## orthorhombic potassium calcium trichloride
r2SCAN+rVV10 results
ΔH$_{f}$: -2.6 eV per atom
measured: formation enthalpy -1244.3 kJ/mol (orthorhombic, 298 K)

## lanthanum ruthenium rhodium silicide (LaRuRhSi$_{2}$) in No. 119
r²SCAN results
ΔH$_{f}$: -1.1 eV per atom

## niobium nitride (Nb$_{5}$N$_{6}$) in No. 193
r²SCAN results
ΔH$_{f}$: -1.3 eV per atom

## MoIrCu2Al2 in Fmm2
HSE results
ΔH$_{f}$: -0.1 eV per atom

## lithium strontium lead oxide (Li$_{2}$SrPbO$_{4}$) in No. 121
r²SCAN results
ΔH$_{f}$: -1.9 eV per atom

## Sc-Pt-In compound Sc$_{2}$Pt$_{3}$In$_{5}$ in No. 36
r²SCAN results
ΔH$_{f}$: -0.7 eV per atom

## potassium scandium chloride (K$_{3}$ScCl$_{6}$) in No. 14
r2SCAN+rVV10 results
ΔH$_{f}$: -2.4 eV per atom

## VB$_{2}$F$_{8}$ in No. 12
HSE06+D3(BJ) results
ΔH$_{f}$: -3.0 eV per atom

## silver gold indium telluride (AgAuIn$_{2}$Te$_{4}$) in No. 121
PET-OMat-S+D3(BJ) (machine-learned potential) results
ΔH$_{f}$: -0.2 eV per atom

## calcium lead tin sulfide (CaPbSn$_{2}$S$_{4}$) in No. 10
r2SCAN+rVV10 results
ΔH$_{f}$: -1.0 eV per atom

## iron titanium oxide (Fe$_{11}$TiO$_{16}$) in No. 58
r2SCAN+U results
ΔH$_{f}$: -1.8 eV per atom

## silver technetium oxide (AgTcO$_{3}$) in No. 167
r²SCAN results
ΔH$_{f}$: -1.1 eV per atom

## La-Ni-Ga-Sn compound La$_{3}$NiGa$_{3}$Sn$_{2}$ in No. 189
r²SCAN results
ΔH$_{f}$: -0.7 eV per atom

## lanthanum ruthenium boride (LaRu$_{12}$B$_{6}$) in No. 166
HSE results
ΔH$_{f}$: -0.3 eV per atom

## MgAl2TiO6 in P-3m1
r²SCAN results
ΔH$_{f}$: -3.1 eV per atom

## MgAgAs-type ErPdSb
r2SCAN+D3 results
ΔH$_{f}$: -1.3 eV per atom

## tin zirconium bromide (SnZrBr$_{6}$) in No. 12
rVV10 results
ΔH$_{f}$: -1.4 eV per atom

## Sr-Co-In compound SrCo$_{2}$In$_{9}$ in No. 191
r²SCAN results
ΔH$_{f}$: -0.2 eV per atom

## Ga3Al2N5 in Cmc21
r²SCAN results
ΔH$_{f}$: -1.0 eV per atom

## NaCsSeO$_{4}$ in No. 82
SevenNet-0 (machine-learned potential) results
ΔH$_{f}$: -1.4 eV per atom

## NiS$_{3}$O$_{9}$ in No. 9
r2SCAN+U results
ΔH$_{f}$: -1.3 eV per atom

## Ti$_{2}$NiRh$_{2}$CuAl$_{2}$ in No. 115
r²SCAN results
ΔH$_{f}$: -0.7 eV per atom

## barium neodymium zinc oxide (BaNd$_{2}$ZnO$_{5}$) in No. 140
HSE results
ΔH$_{f}$: -2.9 eV per atom

## anatase-type SnO2 in I41/amd
MS-PBEl results
ΔH$_{f}$: -1.6 eV per atom
measured: SnO2 (rutile, P42/mnm): formation enthalpy -138.8 kcal/mol

## Si3Te4 in R-3m
HSE results
remark: doubtful: it includes the strain energy of another functional's geometry
ΔH$_{f}$: 0.1 eV per atom

## Na3Ho2ScSe6 in C2/m
r2SCAN+rVV10 results
ΔH$_{f}$: -1.9 eV per atom

## V-Ga compound V$_{2}$Ga$_{5}$ in No. 127
r²SCAN results
ΔH$_{f}$: -0.3 eV per atom
measured: formation enthalpy -116 kJ/mol, or -0.172 eV/atom (powder, 298 K, direct synthesis calorimetry)

## tin tungsten molybdenum sulfide (Sn$_{2}$WMo$_{2}$S$_{10}$) in No. 8, nanosheet, 1 layer
DFT-LDA results
remark: doubtful: it includes the strain energy of another functional's geometry
ΔH$_{f}$: -0.6 eV per atom

## (H$_{3}$O)UVO$_{6}$ in No. 14
r2SCAN+rVV10 results
ΔH$_{f}$: -2.2 eV per atom

## Ti-Ta-Fe-Al compound TiTa$_{2}$Fe$_{8}$Al in No. 156
r²SCAN results
ΔH$_{f}$: -0.1 eV per atom

## Sc-Sn compound Sc$_{3}$Sn$_{7}$ in No. 65
r²SCAN results
ΔH$_{f}$: -0.3 eV per atom

## ordered IrSn$_{0.5}$Ge$_{0.5}$ in No. 164, 2 + 2 superlattice
GGA-PBEsol results
ΔH$_{f}$: -0.2 eV per atom